First-principles data

La2RhBi4 [P-4m2], Pb substituting for Bi (site 2 of 3), 1 in 16; r2SCAN meta-GGA; lattice parameter a: 4.647 Å; unit-cell edge length c: 9.932 Å; ⟨d_NN⟩ (dopant site, 8-fold coordination): 3.430 Å; volume change per atom: -0.086 %
YAl2 [Fd-3m]; DFT (PBEsol); lattice parameter a: 7.808 Å; mass per unit volume: 3.986 g/cm3; average distance from each atom to its closest neighbor: 2.920 Å; average distance from Y to its 16 nearest neighbors: 3.273 Å; vs expt.: a = 7.86 Å (MgCu2 type (C15)), density = 3.933 g/cm³ (X-ray density)
Ta2 V1 [P4/mmm]; r2SCAN meta-GGA; lattice parameter a: 3.202 Å; unit-cell edge length c: 9.670 Å; mass per unit volume: 13.83 g/cm3; average distance from each atom to its closest neighbor: 2.757 Å; average distance from V to its 8 nearest neighbors: 2.742 Å
K1 O10 V4 [Cmcm]; HSE06+D3; lattice parameter a: 3.617 Å; b: 11.408 Å; unit-cell edge length c: 18.588 Å; vs expt.: a = 3.678, b = 11.612, c = 18.633 Å (diffraction, on the paper's own axes)
Cu2 Ga3 Sc3 [Cmcm], Sn(Ga) defect (10-fold site), 1-in-18 replacement; r2SCAN meta-GGA; lattice parameter a: 4.126 Å; b: 9.909 Å; unit-cell edge length c: 13.66 Å; ⟨d_NN⟩ (dopant site, 10-fold coordination): 2.861 Å; volume change per atom: 0.989 %
Bi2 O6 Sr1 [P-31m], Co(Bi) defect, 1-in-6 replacement; HSE06 hybrid DFT; lattice parameter a: 5.429 Å; unit-cell edge length c: 5.387 Å; ⟨d_NN⟩ (dopant site, 6-fold coordination): 1.843 Å; volume change per atom: -4.118 %
BaSrGe2 [Pmc21], K substituting for Ba, 1 in 8; r2SCAN meta-GGA; lattice parameter a: 4.211 Å; b: 6.338 Å; unit-cell edge length c: 9.202 Å; ⟨d_NN⟩ (dopant site, 15-fold coordination): 3.784 Å; volume change per atom: -0.224 %
Au4 Ge1 [P4/nbm]; r2SCAN meta-GGA (remark: doubtful: two programs disagree under PBEsol); lattice parameter a: 5.596 Å
chiolite Na5Al3F14; vdW-DF-cx; lattice parameter a: 7.049 Å; unit-cell edge length c: 10.538 Å; vs expt.: a = 7.014, c = 10.402 Å (diffraction)
RuPtAgAl [F-43m]; r2SCAN meta-GGA; lattice parameter a: 6.245 Å; mass per unit volume: 11.75 g/cm3; average distance from each atom to its closest neighbor: 2.704 Å
Mo1 Ta5 [P4/mmm]; r2SCAN meta-GGA; lattice parameter a: 3.263 Å; unit-cell edge length c: 9.902 Å; mass per unit volume: 15.76 g/cm3; average distance from each atom to its closest neighbor: 2.815 Å; average distance from Mo to its 8 nearest neighbors: 2.787 Å
ordered AgBS0.5Se1.5 [C2], Te(Se) defect (site 1 of 2), 1-in-12 replacement; r2SCAN meta-GGA; lattice parameter a: 10.34 Å; b: 5.804 Å; unit-cell edge length c: 5.700 Å; ⟨d_NN⟩ (dopant site, 2-fold coordination): 2.291 Å; volume change per atom: 1.569 %
pyrochlore Bi2Sn2O7; r2SCAN meta-GGA; lattice parameter a: 10.64 Å; mass per unit volume: 8.467 g/cm3; average distance from each atom to its closest neighbor: 2.133 Å; min. Sn–1NN distance: 2.069 Å; largest Sn–ligand distance in the first coordination shell: 2.069 Å
C10H6N2O4 [P-1], external pressure of 3 GPa; r2SCAN+D3(BJ); lattice parameter a: 6.643 Å; b: 7.133 Å; unit-cell edge length c: 8.882 Å; mass per unit volume: 1.918 g/cm3; average distance from each atom to its closest neighbor: 1.174 Å; min. N–1NN distance: 1.222 Å
cementite (Fe3C); PBE+D3; lattice parameter a: 4.977 Å; b: 6.684 Å; unit-cell edge length c: 4.421 Å; vs expt.: a = 5.084, b = 6.745, c = 4.514 Å (160 K, diffraction, on the paper's own axes)
Al1 Ca3 Na3 P4 [P6_3mc], Se(P) defect (4-fold site), 1-in-16 replacement; r2SCAN meta-GGA; lattice parameter a: 9.187 Å; unit-cell edge length c: 7.007 Å; average distance from the impurity site to its closest neighbour: 2.641 Å; volume change per atom: 0.386 %
Fe7 Ni1 [Pmmm], (100) biaxial strain, ε = -1%; DFT (PBEsol); lattice parameter a: 2.843 Å; b: 3.914 Å; unit-cell edge length c: 7.841 Å; mass per unit volume: 8.558 g/cm3; average distance from each atom to its closest neighbor: 2.412 Å; min. Ni–1NN distance: 2.419 Å
O4 Si1 Zr1 [I4_1/amd], (110) biaxial strain, ε = +1%; HSE06 hybrid DFT; lattice parameter a: 6.610 Å; unit-cell edge length c: 6.032 Å; mass per unit volume: 4.620 g/cm3; average distance from each atom to its closest neighbor: 1.712 Å; min. O–1NN distance: 1.627 Å; largest O–ligand distance in the first coordination shell: 1.627 Å; vs expt.: unstrained O4 Si1 Zr1 (I41/amd): a = 6.612, c = 5.983 Å (diffraction); unstrained O4 Si1 Zr1 (zircon, I41/amd): density = 4.6 g/cm³ (pycnometry)
Heusler TiPd2Sn, Pt(Pd) defect, 1-in-16 replacement; r2SCAN meta-GGA; lattice parameter a: 6.424 Å; ⟨d_NN⟩ (dopant site, 8-fold coordination): 2.743 Å; volume change per atom: 0.273 %
K2 Pd1 Se10 [Pbam]; vdW-DF2; lattice parameter a: 8.662 Å; b: 17.099 Å; unit-cell edge length c: 11.542 Å
Rb4Ge(P2Se6)2 [Pca21]; HSE06 hybrid DFT; lattice parameter a: 14.852 Å; b: 7.599 Å; unit-cell edge length c: 24.783 Å; vs expt.: a = 14.188, b = 7.357, c = 24.291 Å (293 K, diffraction, on the paper's own axes)
Hf1 Te1 [I4_1md]; r2SCAN meta-GGA; lattice parameter a: 3.784 Å; unit-cell edge length c: 13.08 Å; mass per unit volume: 10.86 g/cm3; average distance from each atom to its closest neighbor: 2.887 Å
Ni1 O3 Ti1 [R32], (0001) biaxial strain, ε = -4.5%; r2SCAN meta-GGA (remark: not the ground state); lattice parameter a: 4.778 Å; unit-cell edge length c: 28.82 Å; mass per unit volume: 5.406 g/cm3; average distance from each atom to its closest neighbor: 1.927 Å; min. O–1NN distance: 1.912 Å; largest O–ligand distance in the first coordination shell: 2.091 Å; vs expt.: unstrained Ni1 O3 Ti1 (R-3): density = 5.097 g/cm³
Ca1 O4 Sc2 [Pnma], +3% uniaxial strain parallel to [010]; r2SCAN meta-GGA; lattice parameter a: 9.396 Å; b: 3.241 Å; unit-cell edge length c: 11.05 Å; mass per unit volume: 3.830 g/cm3; average distance from each atom to its closest neighbor: 2.143 Å; min. Ca–1NN distance: 2.442 Å; vs expt.: Ca1 O4 Sc2 (Pnma): a = 9.65, b = 3.16, c = 11.2 Å (diffraction, on the paper's own axes); unstrained Ca1 O4 Sc2 (Pnma): density = 3.89 g/cm³